Calculated properties

We ran rVV10 on Ba₃BiAs₄ (space group Immm) (remark: without LO-TO splitting) and found that its highest zone-center phonon is 218 cm⁻¹.
When ZrPtRuZn (space group F4̄3m) is calculated with r2SCAN (remark: without LO-TO splitting), the highest zone-center phonon is 209 cm⁻¹.
When SrLaRh₂N₂ (space group P4̄m2) is calculated with PET-OMat-S (machine-learned potential) (remark: without LO-TO splitting), the highest zone-center phonon is 760 cm⁻¹.
When ZrHf₃Al₂C₂ (space group P3m1) is calculated with PBEsol (remark: without LO-TO splitting), the highest zone-center phonon is 607 cm⁻¹.
We ran rVV10 on Cu₂TeBr₆ (space group R3̄) (+2.4% [11̄00] uniaxial strain, lateral dimensions fixed) (remark: without LO-TO splitting) and found that its highest zone-center phonon is 193 cm⁻¹.
When KLaTe₂ (space group R3̄m) is calculated with r²SCAN+D4 (remark: without LO-TO splitting), the highest zone-center phonon is 149 cm⁻¹.
When PdMgSn (space group F-43m) is calculated with PBEsol (remark: without LO-TO splitting), the highest zone-center phonon is 229 cm⁻¹.
We ran HSE03 on Cs₂BaPtO₄ (space group I4̄m2) (remark: without LO-TO splitting) and found that its highest zone-center phonon is 715 cm⁻¹.
We ran HSE06 on MoAgCu₂ (space group Pmm2) (remark: without LO-TO splitting) and found that its highest zone-center phonon is 231 cm⁻¹.
When Cd₃AsClI₂ (space group Pm) is calculated with r2SCAN (remark: without LO-TO splitting), the highest zone-center phonon is 239 cm⁻¹.
When HfFeIr₂Co₂Ga₂ (space group P4̄m2) is calculated with PET-OMat-S (machine-learned potential) (remark: doubtful: it relaxed to a cell whose proportions differ from the given one's by over 8%; without LO-TO splitting), the highest zone-center phonon is 239 cm⁻¹.
When Cu₂HgSiSe₃S (space group Cm) is calculated with r2SCAN (remark: without LO-TO splitting), the highest zone-center phonon is 464 cm⁻¹.
When Ga₄BAs₅ (space group I4̄m2) (-1% axial strain in the [100] direction) is calculated with PBEsol (remark: without LO-TO splitting), the highest zone-center phonon is 569 cm⁻¹.
We ran r2SCAN on ZrGe (space group Pnma) (remark: without LO-TO splitting) and found that its highest zone-center phonon is 255 cm⁻¹.
We ran HSE06 on Ta₂PtNiCu₂Al₂ (space group P4̄m2) (remark: without LO-TO splitting) and found that its highest zone-center phonon is 311 cm⁻¹.
We ran HSE06 on Al₄TiGeO₁₀ (space group Amm2) (lattice parameters set to Al₄HfTiO₁₀ values) (remark: without LO-TO splitting) and found that its highest zone-center phonon is 857 cm⁻¹.
We ran r2SCAN on Cs₂NaRhF₆ (space group Fm3̄m) ((001) plane strained biaxially by +4.5%) (remark: without LO-TO splitting) and found that its highest zone-center phonon is 513 cm⁻¹.
We ran PBEsol on Hf₂Ru (space group P4/mmm) (remark: without LO-TO splitting) and found that its highest zone-center phonon is 203 cm⁻¹.
When Ba3CaTa2O9 (space group P-3m1) is calculated with r2SCAN (remark: without LO-TO splitting), the highest zone-center phonon is 827 cm⁻¹.
When NaLi₂BrI₂ (space group I4/mmm) is calculated with r²SCAN+D3(BJ) (remark: without LO-TO splitting), the highest zone-center phonon is 189 cm⁻¹.
We ran r2SCAN on SiGe (space group P-6m2) (remark: without LO-TO splitting) and found that its highest zone-center phonon is 471 cm⁻¹. Experiment gives Si0.5Ge0.5 (diamond-type random alloy, Fd-3m) a highest zone-centre phonon of 490 cm⁻¹ (film, 300 K, Raman scattering).
When ordered Rb₀.₅K₀.₅O (space group C2/c) is calculated with PBEsol (remark: without LO-TO splitting), the highest zone-center phonon is 843 cm⁻¹.
We ran r2SCAN on Lu2Si2O7 (space group C2/m) (-1.5% biaxial strain in the (100) plane) (remark: without LO-TO splitting) and found that its highest zone-center phonon is 1101 cm⁻¹.
When Li5VO(PO4)2 (space group Ibam) is calculated with r²SCAN+U (remark: has imaginary modes; without LO-TO splitting), the highest zone-center phonon is 1108 cm⁻¹.
We ran PBEsol on Pd3Zn8 (space group C2/m) (remark: without LO-TO splitting) and found that its highest zone-center phonon is 207 cm⁻¹.
We ran r2SCAN on Cs₄BiAsSb₄ (space group Fmm2) (remark: without LO-TO splitting) and found that its highest zone-center phonon is 233 cm⁻¹.
We ran HSE06 on Ti₃VAl₂C₂ (space group P3m1) (remark: without LO-TO splitting) and found that its highest zone-center phonon is 687 cm⁻¹.
When Y₂SbTe (space group P4/mmm) (lattice parameters set to In₂SbTe values) is calculated with PBEsol (remark: without LO-TO splitting), the highest zone-center phonon is 188 cm⁻¹.
We ran PET-OMat-S (machine-learned potential) on Pt₂Cu₂Al (space group I4/mmm) (remark: without LO-TO splitting) and found that its highest zone-center phonon is 343 cm⁻¹.
We ran PBEsol+D3(BJ) on CsCl₂ (space group C2/m) (remark: without LO-TO splitting) and found that its highest zone-center phonon is 349 cm⁻¹.
We ran PBEsol on TaNbAu₃ (space group Cmcm) (remark: without LO-TO splitting) and found that its highest zone-center phonon is 199 cm⁻¹.
When Rb2Li2Cd2Se3S (space group C2) is calculated with r2SCAN (remark: without LO-TO splitting), the highest zone-center phonon is 345 cm⁻¹.